Simulation summary

- Ca2LaGa3ZrSi2O14 (C2), temperature: 300: PET-MAD, anharmonic (SCPH), static frequency at 300 K, on a structure that the potential relaxed and DFT didn't static SCPH frequency of the lowest zone-center optical mode at 300 K using an MLIP 63 cm⁻¹
- NaMgCl3 (R-3), at 300 K: r2SCAN meta-GGA κ_ph 1.7 W m⁻¹ K⁻¹, lattice thermal conductivity κ_l in the absence of isotopic disorder 1.7 W m⁻¹ K⁻¹, lattice thermal conductivity at a grain size of 100 nm 1.4 W m⁻¹ K⁻¹, thermal diffusivity of the lattice 0.98 mm²/s, constant-volume heat capacity 1.70 MJ/(m³ K), anharmonic phonon line width in % of frequency (heat-capacity-weighted average) 4.2
- orthorhombic PdSe2, at the r2SCAN+rVV10 geometry: HSE06 hybrid DFT theoretical direct gap E_g^dir 1.24 eV
- K0.5Na0.5Ta0.25Nb0.75O3/K0.5Ag0.5Ta0.25Sb0.75O3 heterojunction (substrate: K0.5Na0.5Ta0.25Nb0.75O3(001)): a dielectric-dependent hybrid + spin-orbit coupling valence-band edge of K0.5Na0.5Ta0.25Nb0.75O3 above that of K0.5Ag0.5Ta0.25Sb0.75O3 -0.129 eV, theoretical band gap E_g of K0.5Na0.5Ta0.25Nb0.75O3 3.202 eV, theoretical band gap E_g of K0.5Ag0.5Ta0.25Sb0.75O3 2.804 eV
- MgSc2HfS6 (R3), holes: HSE06 + spin-orbit coupling 900 K Seebeck coefficient when doped to 1e+18 carriers per cubic centimeter 687 uV/K, 900 K Seebeck coefficient when doped to 1e+19 carriers per cubic centimeter 490 uV/K, 900 K Seebeck coefficient when doped to 1e+20 carriers per cubic centimeter 300 uV/K, 900 K Seebeck coefficient when doped to 1e+21 carriers per cubic centimeter 145 uV/K
- ordered Mg0.75Hg0.25Te (#215), pressure: 8 GPa: r2SCAN meta-GGA (remark: without LO-TO splitting) maximum zone-center phonon frequency (no LO-TO splitting) 323 cm⁻¹
- Zn(NO3)2 (#205): r2SCAN meta-GGA Zn RMS displacement per axis at 0 K 0.049 angstrom, N RMS displacement per axis at 0 K 0.055 angstrom, O RMS displacement per axis at 0 K 0.069 angstrom
- ordered ZnTe0.2Se0.8 (#160): HSE06 + spin-orbit coupling intrinsic Seebeck coefficient at 600 K -462 uV/K, intrinsic Seebeck coefficient at 900 K -345 uV/K
- Sr2ZnMoO6 (I4/m), Mn on Zn's site: HSE06 hybrid DFT transition level (4+/3+) above E_v 0.28 eV, transition level (4+/3+) below E_c 3.36 eV, triple donor level (3+/2+) above E_v 0.55 eV, triple donor level (3+/2+) below E_c 3.09 eV, double donor level (2+/+) above E_v 2.30 eV, double donor level (2+/+) below E_c 1.35 eV
- CaTiO3 (#63): r2SCAN meta-GGA ΔE_f -3.4 eV/atom; vs measured: CaTiO3 (perovskite, Pnma): formation enthalpy = -1661 kJ/mol (298.15 K)
- Ni6SiSe2 (#107): r2SCAN meta-GGA n(Ni 3d) per atom summed over filled states 8.9, occupied Ni 3d band centre relative to E_F -2.20 eV, n(Si 3p) per atom summed over filled states 3.1, occupied Si 3p band centre relative to E_F -5.22 eV, n(Se 4p) per atom summed over filled states 4.5, occupied Se 4p band centre relative to E_F -5.21 eV
- K3UI2Br6 (#12): r2SCAN+U ΔE_f -1.6 eV/atom
- MnPd3Ni4 (#71): BEEF-vdW net spin moment 0.9 μB per atom
- NbCuAl2 (P4/mmm): r2SCAN meta-GGA (remark: metallic, and in good metals electrons carry most of the heat) electronic thermal conductivity from the Wiedemann–Franz law at 300 K 94 W m⁻¹ K⁻¹, B/G 1.55, v_l 6.81 km s⁻¹, transverse sound velocity 4.01 km s⁻¹, average sound velocity 4.45 km s⁻¹, θ_D 540 K, minimum phonon thermal conductivity 1.4 W m⁻¹ K⁻¹
- ordered Mg0.5Cd0.5Se (#156): r2SCAN meta-GGA powder SHG coefficient 7.23 pm/V, largest second-harmonic generation d coefficient for all-parallel polarisations 10.7 pm/V, Miller's delta 0.100 pm/V
- La2RuC (#71): r2SCAN+rVV10 Ru quadrupolar coupling magnitude 323 MHz, highest pure quadrupole resonance frequency of ruthenium 96.7 MHz, C-site V_zz -3.04 ×10²¹ V/m², electric field gradient asymmetry η at the carbon nucleus 0.01
- Cs3InSe3 (#12): r2SCAN+rVV10 mean Bader basin volume V_Bader of Cs 41.0 Å³, mean Bader basin volume V_Bader of In 21.1 Å³, mean Bader basin volume V_Bader of Se 44.9 Å³
- CSi3 (P-6m2), +2.25% biaxial strain in the (0001) plane: PET-OMat-S (machine-learned potential) lowest q = 0 optical phonon frequency ν_opt (minus sign if imaginary) 92.25 cm⁻¹
- Sc5HfN6 (#12): r2SCAN meta-GGA free-carrier plasma frequency 4.23 eV, rms band velocity at the Fermi level 7.86 ×10⁵ m/s, bulk resistivity × electron mean free path 21.9 ×10⁻¹⁶ Ω m², min. plasma freq. 4.13 eV, maximum plasma energy ħω_p 4.40 eV, resistivity–mean free path product along the best axis 20.2 ×10⁻¹⁶ Ω m²
- Sc3AsTe3 (Pm-3m): r2SCAN+rVV10 mean atomic volume 26 Å³ per atom
- Sc2AlN3 (#71), pressure: 6 GPa: r2SCAN meta-GGA theoretical bandgap energy 0.8 eV
- VSeBr (#12): r2SCAN+rVV10 ΔE_f -1.1 eV/atom
- CaAu2GaAl (I-4m2): PET-OMAD-S (machine-learned potential) elastic modulus C44 27.30 GPa, Poisson's ratio (Voigt–Reuss–Hill average) 0.391
- Sr2OTe (#129), electron carriers: r2SCAN + spin-orbit coupling 600 K Seebeck coefficient when doped to 1e+18 carriers per cubic centimeter -476 uV/K, 600 K Seebeck coefficient when doped to 1e+19 carriers per cubic centimeter -282 uV/K, 600 K Seebeck coefficient when doped to 1e+20 carriers per cubic centimeter -113 uV/K
- Ba4TiN4 (#2), O_N, crystallographic site 2i, (x, y, z) = (0.46, 0.18, 0.13): r2SCAN with HSE06 band edges (remark: further charges may be stable) zero-phonon energy for hole capture at a centre of charge 0 1.25 eV, relaxation energy for hole capture in charge state 0 0.40 eV, avg. phonon energy (h⁺ capture at q = 0) 32 meV, lower bound on the HR factor for hole capture at charge 0 12.5, classical hole capture barrier from the configuration coordinate diagram (initial charge 0) 0.44 eV, peak emission energy E_em for hole capture at charge 0 (if radiative) 0.85 eV
- monoclinic WO3 (#14): r2SCAN+D3 (remark: D3 may have made this false) lattice parameter along the a axis 7.305 angstrom, unit-cell parameter b 7.479 angstrom, lattice parameter c 10.482 angstrom, interaxial angle β 133.03 °; vs measured: a = 7.297, b = 7.528, c = 7.68 Å (monoclinic, powder, P21/n setting, XRD Rietveld refinement, on the paper's own axes)
- Rb6I5Br (C2/m): r2SCAN+rVV10 Br-site V_zz 0.25 ×10²¹ V/m², electric field gradient asymmetry η at the bromine nucleus 0.25, Br quadrupolar coupling magnitude 1.84 MHz, highest pure quadrupole resonance frequency of bromine 0.932 MHz
- beta-Ga2O3, nearest-neighbor Ti_Ga–Al_Ga pair: HSE06 hybrid DFT total magnetization for charge state q = +1 0 Bohr magnetons, total magnetization for charge state q = 0 1 Bohr magnetons
- Bi6MgO8(SO4)2 (C2), Sn on Bi's site, site 4c at 0.15 0.51 0.65: HSE06 hybrid DFT donor level (+/0) above E_v 1.44 eV, donor level (+/0) below E_c 2.86 eV, acceptor level (0/−) above E_v 2.01 eV, acceptor level (0/−) below E_c 2.29 eV
- FeU2S5 (C2/c): r2SCAN meta-GGA Fe-site V_zz -11.8 ×10²¹ V/m², electric field gradient asymmetry η at the iron nucleus 0.15
- Sr3Ga2Ge2 (#12): r2SCAN meta-GGA absorption cross section per unit volume of a small sphere in water from 400 to 700 nm 15 μm²/μm³, absorption cross section per unit volume of a small sphere in water from 700 to 1350 nm 6.4 μm²/μm³
- rhombohedral Fe2(SO4)3: r2SCAN+U vibrational free energy at 50 K 95 meV atom⁻¹, vibrational free energy at 100 K 94 meV atom⁻¹, vibrational free energy at 200 K 86 meV atom⁻¹, vibrational free energy at 298 K 71 meV atom⁻¹, vibrational free energy at 600 K -3 meV atom⁻¹, vibrational free energy at 1000 K -151 meV atom⁻¹